## trigonal Li3Sc(BO3)2 [P-3]
HSE06 results
calculated Eg (direct): 7.01 eV

## tetragonal perovskite SrTaNO2
PBEsol results
a: 5.595 Å
lattice parameter c: 8.201 Å
density: 8.139 g/cm³
average nearest-neighbour interatomic distance: 2.138 Å
mean bond length at the Sr site for 8-fold coordination: 2.691 Å
expt.: a = 5.703 Å (tetragonal perovskite, powder, X-ray Rietveld refinement)

## tetragonal BaCa2Tl [I-4]
r2SCAN+rVV10 results
formation energy from the elements: -0.3 eV atom⁻¹

## Li2CoSi3 [P63/mmc]
r2SCAN results
volume per atom: 13 Å³ per atom

## monoclinic NaYbSi2O6 [C2/c], U: 5, valence: 3
r2SCAN+U, with Yb³⁺ and U = 5 eV results
position of the highest occupied 4f level (r2SCAN+U): -2.3 eV
energy position of the first unoccupied 4f state from r²SCAN+U: 3.6 eV

## monoclinic Y2TiNiO6 [P21/c]
SevenNet-0 (machine-learned potential) results
volume per atom: 11 Å³ per atom

## VNb [Pm-3m], on the lattice of VMn
PBE results
remark: doubtful
mean Fermi speed: 5.293 10⁵ m/s

## orthorhombic strontium monosilicide [Cmcm]
PBEsol results
volume per atom: 27 Å³ per atom
expt.: volume 27.64 Å³/atom (diffraction)

## CsPbSb [Cmc21]
r2SCAN+rVV10 results
density: 6.51 g/cm³
E_coh per atom: 2.70 eV atom⁻¹

## GaTeCl [P3m1]
HSE06 results
calculated band-gap energy: 2.7 eV

## hexagonal CsBaSb [P63/mmc]
r2SCAN results
volume per atom: 43 Å³ per atom

## trigonal Sr4Ca5 [P-3m1]
r2SCAN+rVV10 results
total magnetic moment per atom: 0.1 μB/atom

## spinel zinc indate
PBEsol results
lowest ω_opt(Γ) (< 0 if imaginary): 76.05 cm-1
isotropic average of the lattice thermal conductivity tensor at 300 K: 18.06 W/(m·K)
direction-averaged lattice contribution to the thermal conductivity at 300 K with every element isotopically pure: 18.25 W/(m·K)

## orthorhombic CoTeO4 [Pnc2]
r2SCAN+rVV10 results
total magnetic moment per atom: 0.0 μB/atom

## AlInSe2 [I4/mcm]
PET-OMAD-S (machine-learned potential) results
formation energy from the elements: -0.2 eV atom⁻¹

## tetragonal TbMgNi2Sb2 [P-4m2]
r2SCAN results
density: 7.51 g/cm³
energy above the convex hull of competing phases: 59 meV/atom
N(EF): 0.45 per eV per atom